Calculated properties

We ran r2SCAN shifted to the HSE06 gap + spin-orbit coupling on Pb2HgS2I2 in C2/m and found that its n(589 nm) at 8° from c is 2.98, its refractive index at 589 nm nearly normal to the bc plane is 3.07 and its refractive index at 589 nm for light polarized along b is 3.14.
We ran r2SCAN+U shifted to the HSE06 gap on Li4NiO6Sb in C2, #5 and found that its n(589 nm) at 35° from c is 2.01, its refractive index for 589 nm light polarised at an angle of 17° to the b-axis is 2.09 and its index of refraction at 13° to the a-axis for a wavelength of 589 nm is 2.33.
When Ni2Rb2Te4U in P-1, #2 is calculated with r2SCAN+rVV10 shifted to the HSE06 gap, the refractive index for 589 nm light polarised at an angle of 26° to the b-axis is 2.54, the n(589 nm) at 16° from c is 2.72 and the index of refraction at 16° to the a-axis for a wavelength of 589 nm is 3.10.
When FeHfKS3 in P21/m, #11 is calculated with r2SCAN shifted to the HSE06 gap, the index of refraction at 32° to the a-axis for a wavelength of 589 nm is 2.37, the n(589 nm) at 54° from c is 3.42 and the refractive index at 589 nm for light polarized along b is 3.26.
We ran r2SCAN shifted to the HSE06 gap on rubidium metatitanate in Cmce, #64 and found that its n (E ∥ a, λ = 589 nm) is 1.69, its refractive index at 589 nm for light polarized along b is 1.78 and its refractive index n in the crystallographic c direction at λ = 589 nm is 1.75.
We ran r2SCAN shifted to the HSE06 gap on Ag2AlS6Ti2 in C2/m, #12 and found that its n(589 nm) at 12° from c is 3.16, its index of refraction at 22° to the a-axis for a wavelength of 589 nm is 3.41 and its refractive index at 589 nm for light polarized along b is 4.63.
As measured, LiGaO2 (Pna21) has a refractive index of 1.7617 (single crystal, at 620 nm, greatest principal value) and a refractive index of 1.7791 (single crystal, at 500 nm, greatest principal value). We ran r2SCAN shifted to the HSE06 gap on alpha-lithium gallate in R-3m, #166 and found that its n(E ⊥ c) at 589 nm is 1.86 and its refractive index n in the crystallographic c direction at λ = 589 nm is 1.80.
We ran r2SCAN+rVV10 shifted to the HSE06 gap on Cs4HgP2S8 in P-1, #2 and found that its refractive index for 589 nm light polarised at an angle of 4° to the b-axis is 2.04, its index of refraction at 29° to the a-axis for a wavelength of 589 nm is 2.07 and its n(589 nm) at 26° from c is 2.25.
We ran r2SCAN shifted to the HSE06 gap on Sr6La3Cu3Ti3O20 in Cm and found that its n(589 nm) at 18° from c is 2.26, its index of refraction at 29° to the a-axis for a wavelength of 589 nm is 2.28 and its refractive index at 589 nm for light polarized along b is 3.29.
When Ba2Cr2CuF14 in C2/c, #15 is calculated with r2SCAN+U shifted to the HSE06 gap, the index of refraction at 39° to the a-axis for a wavelength of 589 nm is 1.72, the n(589 nm) at 37° from c is 4.98 and the refractive index at 589 nm for light polarized along b is 5.04.
We ran r2SCAN+U shifted to the HSE06 gap on MnO5Se2 in Pbcn, #60 and found that its n (E ∥ a, λ = 589 nm) is 2.00, its refractive index at 589 nm for light polarized along b is 2.04 and its refractive index n in the crystallographic c direction at λ = 589 nm is 1.93.
We ran r2SCAN shifted to the HSE06 gap on O6RuSbSc in P42nm, #102 and found that its n(E ⊥ c) at 589 nm is 2.30 and its refractive index n in the crystallographic c direction at λ = 589 nm is 2.52.
We ran r2SCAN shifted to the HSE06 gap + spin-orbit coupling on BiCuO8W2 in P-1, #2 and found that its n(589 nm) at 15° from c is 2.39, its index of refraction at 11° to the a-axis for a wavelength of 589 nm is 2.79 and its n(589 nm, E nearly ⊥ ac) is 3.02.
When gadolinium gallium borate in R32, #155 is calculated with r2SCAN shifted to the HSE06 gap, the n(E ⊥ c) at 589 nm is 1.76 and the refractive index n in the crystallographic c direction at λ = 589 nm is 1.70.
When Ag2Co2NpS6 in C2/m, #12 is calculated with r2SCAN shifted to the HSE06 gap, the n(589 nm) nearly ⊥ ab is 3.67, the refractive index at 589 nm for light polarized along b is 4.35 and the index of refraction at 5° to the a-axis for a wavelength of 589 nm is 4.74.
When BaMn2(PO4)2 in R-3 is calculated with r2SCAN+U shifted to the HSE06 gap, the n(E ⊥ c) at 589 nm is 1.75 and the refractive index n in the crystallographic c direction at λ = 589 nm is 1.74.
We ran r2SCAN+U shifted to the HSE06 gap on BaCeCrO6Sr in P1, #1 and found that its n(589 nm) at 54° from c is 2.23, its index of refraction at 28° to the a-axis for a wavelength of 589 nm is 2.33 and its refractive index for 589 nm light polarised at an angle of 30° to the b-axis is 2.35.
We ran r2SCAN+rVV10 shifted to the HSE06 gap on C15H18Cl2O in C2, #5 and found that its refractive index at 589 nm for light polarized along b is 1.66, its index of refraction at 18° to the a-axis for a wavelength of 589 nm is 1.73 and its n(589 nm) at 19° from c is 1.79.
When Au2BaGeSe4 in I222, #23 is calculated with r2SCAN+rVV10 shifted to the HSE06 gap, the n (E ∥ a, λ = 589 nm) is 3.23, the refractive index at 589 nm for light polarized along b is 3.29 and the refractive index n in the crystallographic c direction at λ = 589 nm is 2.92.
When CsNdTe3Zn in Cmcm, #63 is calculated with r2SCAN+rVV10 shifted to the HSE06 gap, the n (E ∥ a, λ = 589 nm) is 3.09, the refractive index at 589 nm for light polarized along b is 2.66 and the refractive index n in the crystallographic c direction at λ = 589 nm is 2.93.
In the lab, BN (P63/mmc) shows a refractive index of 1.5364 (single crystal, at 589 nm, along c, imaging spectroscopic ellipsometry). In the lab, BN (hexagonal (h-BN), P63/mmc) shows a refractive index of 2.1 (in the basal plane). When wurtzite boron nitride is calculated with r2SCAN shifted to the HSE06 gap, the n(E ⊥ c) at 589 nm is 2.06 and the refractive index n in the crystallographic c direction at λ = 589 nm is 2.09.
When C5H10BrN3O in P-1, #2 is calculated with r2SCAN+rVV10 shifted to the HSE06 gap, the refractive index for 589 nm light polarised at an angle of 4° to the b-axis is 1.58, the n(589 nm) at 55° from c is 1.86 and the index of refraction at 35° to the a-axis for a wavelength of 589 nm is 2.02.
In experiments on Tl2WO4 (phase not stated), the refractive index is 2.08 (at 589 nm). We ran r2SCAN shifted to the HSE06 gap on Tl2WO4 in P-3m1 and found that its n(E ⊥ c) at 589 nm is 2.13 and its refractive index n in the crystallographic c direction at λ = 589 nm is 2.12.
When F7PSr in P-1, #2 is calculated with r2SCAN shifted to the HSE06 gap, the refractive index for 589 nm light polarised at an angle of 35° to the b-axis is 1.40, the index of refraction at 32° to the a-axis for a wavelength of 589 nm is 1.42 and the n(589 nm) at 55° from c is 1.42.
We ran r2SCAN shifted to the HSE06 gap on AsBCa3O3 in P63/mmc, #194 and found that its n(E ⊥ c) at 589 nm is 2.45 and its refractive index n in the crystallographic c direction at λ = 589 nm is 2.27.
When ordered InBr0.2Cl0.8 in I4/m, #87 is calculated with r2SCAN+rVV10 shifted to the HSE06 gap, the n(E ⊥ c) at 589 nm is 2.60 and the refractive index n in the crystallographic c direction at λ = 589 nm is 2.71.
When F6Hg3MnS2 in P-3m1, #164 is calculated with r2SCAN+U+rVV10 shifted to the HSE06 gap, the n(E ⊥ c) at 589 nm is 2.16 and the refractive index n in the crystallographic c direction at λ = 589 nm is 1.93.
Experiment gives K2CO3 (monoclinic) a refractive index of 1.531 (at 589 nm, single index listed). When β-potassium carbonate is calculated with r2SCAN shifted to the HSE06 gap, the n(589 nm) at 32° from c is 1.46, the refractive index at 589 nm for light polarized along b is 1.58 and the index of refraction at 21° to the a-axis for a wavelength of 589 nm is 1.58.
When CeNa3S6Y2 in C2/m, #12 is calculated with r2SCAN shifted to the HSE06 gap, the refractive index at 589 nm normal to the ab plane is 2.03, the n (E ∥ a, λ = 589 nm) is 2.14 and the refractive index at 589 nm for light polarized along b is 2.14.
When As3GeKNa4 in Pnma, #62 is calculated with r2SCAN+rVV10 shifted to the HSE06 gap, the n (E ∥ a, λ = 589 nm) is 3.49, the refractive index at 589 nm for light polarized along b is 2.49 and the refractive index n in the crystallographic c direction at λ = 589 nm is 3.76.
We ran r2SCAN+rVV10 shifted to the HSE06 gap on Ge3H in R-3m, #166 and found that its n(E ⊥ c) at 589 nm is 4.52 and its refractive index n in the crystallographic c direction at λ = 589 nm is 3.14.
We ran r2SCAN shifted to the HSE06 gap on CuO8RbS2 in P-1, #2 and found that its refractive index for 589 nm light polarised at an angle of 58° to the b-axis is 1.67, its index of refraction at 41° to the a-axis for a wavelength of 589 nm is 2.87 and its refractive index for 589 nm light polarised at an angle of 34° to the b-axis is 3.44.